Computed values

angelellite (Fe₄O₃(AsO₄)₂), (11̄1) facet, O-terminated, with FeO beneath
functional: r²SCAN+U
surface energy per unit area: 0.73 J/m²

rhombohedral MgHf₄Te₈ (R3̄m, No. 166)
functional: r²SCAN+rVV10
atomic volume: 29.5 Å³ per atom

orthorhombic Ba₆Au₂Al (Fmmm, No. 69)
functional: r²SCAN+rVV10
single-crystal elastic constant C11: 35.0 GPa
single-crystal elastic constant C12: 9.6 GPa
single-crystal elastic constant C13: 13.3 GPa
single-crystal elastic constant C22: 26.7 GPa
single-crystal elastic constant C23: 9.6 GPa
single-crystal elastic constant C33: 36.6 GPa

La4Bi2O9 (P1)
functional: r²SCAN shifted to the HSE06 gap
direct absorption edge (α = 1 μm⁻¹): 3.89 eV
theoretical absorption onset energy minus bandgap: 0.29 eV
direct absorption edge (α = 10 μm⁻¹): 4.37 eV
α at 589 nm (direct transitions only): 0.00 per μm
ideal solar cell efficiency η (thickness L = 0.5 μm, direct absorption): 0.1 %

orthorhombic Na₂PtSe₂ (Cmc2₁, No. 36)
functional: r²SCAN with HSE06 band edges
p-type doping limit above the VBM: -0.58 eV
depth of the n-type pinning level below EC: 0.25 eV

Hf3Zr2 (Cmcm)
functional: r²SCAN
occupation n_5d per Hf atom: 3.0
DOS-weighted average of E − EF over occupied Hf 5d states: -1.69 eV
occupation n_4d per Zr atom: 3.1
DOS-weighted average of E − EF over occupied Zr 4d states: -1.68 eV

epsilon-tantalum nitride (P6̄2m, No. 189), Cr replacing Ta (6-fold site), doped with 16.7% chromium
functional: PBEsol+DMFT
remark: doubtful: the cells may differ in a second way, such as a distortion that only some of them made, so their differences needn't come from the stated change
largest long-lived d-shell local moment in the paramagnetic state: 1.066 μB
maximum instantaneous local moment of a d shell: 2.119 μB

orthorhombic Mg₃SSe₂ (Immm, No. 71), +2% biaxial strain parallel to (001)
functional: SOGGA11
strain-induced change in total energy: 6.489 meV atom⁻¹
average in-plane stress (σxx + σyy)/2 (tensile > 0): 2.727 GPa

orthorhombic ordered In₀.₂Al₀.₈Sb₀.₂As₀.₈ (Imm2, No. 44)
functional: MS-B86bl
E_form: -0.38 eV per atom

CuMoC2O4NH5 (P-1)
functional: r²SCAN
E_form: -0.81 eV per atom

WVGeSi3 (Amm2)
functional: PBEsol
lowest zone-center optical phonon frequency (negative if imaginary): 145.7 1/cm
λ: 0.183
average distance an electron travels between collisions at 300 K: 11.85 nm

monoclinic LaNb₇O₁₂ (P2₁/c, No. 14), n-type conduction
functional: HSE06
Seebeck coefficient at 600 K and a carrier concentration of 1e+18 cm⁻³: -675 μV K⁻¹
Seebeck coefficient at 600 K and a carrier concentration of 1e+19 cm⁻³: -476 μV K⁻¹
Seebeck coefficient at 600 K and a carrier concentration of 1e+20 cm⁻³: -278 μV K⁻¹
Seebeck coefficient at 600 K and a carrier concentration of 1e+21 cm⁻³: -85 μV K⁻¹

trigonal ZrHfNbN₃ (P3m1, No. 156)
functional: PBEsol+DMFT
largest long-lived d-shell local moment in the paramagnetic state: 0.102 μB
maximum instantaneous local moment of a d shell: 1.605 μB
mass enhancement m*/m: 1.055

tetragonal LaSc₅Mg₄ (P4/mmm, No. 123)
functional: r²SCAN
DOS at the Fermi level: 0.83 per eV per atom

corundum-type Mg4Ta2O9 (P-3c1), O vacancy, site 6f at 0.29 0 0.25
functional: HSE06
remark: further charges may be stable
charge-state transition level (+2/+1) referenced to the VBM: 3.41 eV
charge-state transition level (+2/+1) under the CBM: 2.63 eV
charge-state transition level (+1/0) referenced to the VBM: 3.89 eV
charge-state transition level (+1/0) under the CBM: 2.15 eV

In5Ga3Se7S (P3m1), +2.4% biaxial strain in the (0001) plane
functional: r²SCAN+D3(BJ)
strain-induced change in total energy: 8.869 meV atom⁻¹
average in-plane stress (σxx + σyy)/2 (tensile > 0): 2.149 GPa

α-silicon nitride (P31c, No. 159), Ga replacing Si
functional: r²SCAN, against HSE06's band edges
acceptor energy level EA measured from the top of the valence band: 1.14 eV
energy separation between the deepest defect level and the nearest band edge: 1.14 eV
defect-related photoluminescence (PL) peak energy: 4.25 eV
classical carrier capture barrier ΔEb: 6.05 eV

Be2(AsO4)(OH)·2H2O (P21/c)
functional: r²SCAN+rVV10
electron effective mass m* (in-plane): 0.58 mₑ
electron density-of-states effective mass: 0.57 mₑ
NC (300 K): 1.1e+19 per cm³
energy of the next conduction band above the lowest one: 0.89 eV
effective mass of holes: 9.4 mₑ
in-plane effective mass of holes: 8.0 mₑ

SeS (P1)
functional: r²SCAN+rVV10
vibrational free energy F_vib at T = 50 K: 32 meV atom⁻¹
vibrational free energy F_vib at T = 100 K: 26 meV atom⁻¹
vibrational free energy F_vib at T = 298 K: -30 meV atom⁻¹
vibrational free energy F_vib at T = 600 K: -173 meV atom⁻¹
vibrational free energy F_vib at T = 1000 K: -422 meV atom⁻¹

monoclinic ordered ZnSnAs₁.₅P₀.₅ (C2, No. 5)
functional: r²SCAN+rVV10
bulk modulus B: 68 GPa

tetragonal CuGaAl₄ (I4₁/amd, No. 141)
functional: r²SCAN
Drude plasma energy ħΩ_p: 5.88 eV
Fermi velocity vF (rms): 9.69 ×10⁵ m/s
λ × ρ0: 14.6 ×10⁻¹⁶ Ω m²
ωp,min: 5.51 eV
max. plasma freq.: 6.05 eV
figure of merit ρλ along the optimal transport axis: 14.0 ×10⁻¹⁶ Ω m²

monoclinic K₃TbY₂S₆ (C2/m, No. 12)
functional: r²SCAN+rVV10 shifted to the HSE06 gap
remark: 4f levels left out
direct absorption edge (α = 1 μm⁻¹): 3.96 eV
theoretical absorption onset energy minus bandgap: 0.70 eV
direct absorption edge (α = 10 μm⁻¹): 4.03 eV
α at 589 nm (direct transitions only): 0.00 per μm
ideal solar cell efficiency η (thickness L = 0.5 μm, direct absorption): 0.0 %

monoclinic NaIn₂PaBr₈ (P2/m, No. 10)
functional: r²SCAN+rVV10 shifted to the HSE06 gap
theoretical absorption onset energy minus bandgap: 0.23 eV
direct absorption edge (α = 10 μm⁻¹): 1.86 eV
α at 589 nm (direct transitions only): 12 per μm
ideal solar cell efficiency η (thickness L = 0.5 μm, direct absorption): 24.8 %

tetragonal LaY₃Mg₄ (P4/mmm, No. 123)
functional: r²SCAN
shear modulus of elasticity: 20.7 GPa
E: 52.9 GPa
lateral contraction ratio ν: 0.28
crystal density: 3.65 g/cm³
hydrostatic bulk modulus: 40.0 GPa
universal anisotropy factor AU: 3.6

GaGeSb (P-3m1), (01-12) surface
functional: r²SCAN+rVV10
surface energy per unit area: 0.76 J/m²

glassy Si₀.₉Zr₀.₁O₁.₄₅N₀.₃₆
functional: r²SCAN+rVV10
remark: a learned potential made the glass
average Born effective charge of N: -2.09 e
average Born effective charge of O: -1.80 e
average Born effective charge of Si: 3.26 e
average Born effective charge of Zr: 4.31 e

triclinic AsCl₂Br (P1, No. 1), under 6 GPa
functional: PET-OMat-S+D3(BJ) (machine-learned potential)
atomic volume: 22.8 Å³ per atom

orthorhombic CuCo₅ (Cmmm, No. 65)
functional: r²SCAN
speed of sound (longitudinal, polycrystalline): 5.854 km/s
polycrystalline shear wave velocity: 3.022 km/s
Debye characteristic temperature from elastic data: 453.8 K

WZ aluminum arsenide
functional: RPA@r²SCAN
E_form: -0.66 eV per atom
lab value: AlAs (F-43m): formation enthalpy = -120 kJ/mol

tetragonal lithium calcium germanate (Li₂CaGeO₄) (I4̄2m, No. 121)
functional: TASK
theoretical difference between the minimum direct gap and the fundamental gap with the TASK functional: 0.14 eV

monoclinic Y₂CuP₂O (C2/m, No. 12)
functional: r²SCAN
magnetization M: 0.00 μ_B/atom

PtC10N2H10Cl4 (C2/m)
functional: r²SCAN+rVV10
atomic volume: 11.3 Å³ per atom
lab value: volume = 11.74 Å³/atom (173 K, diffraction)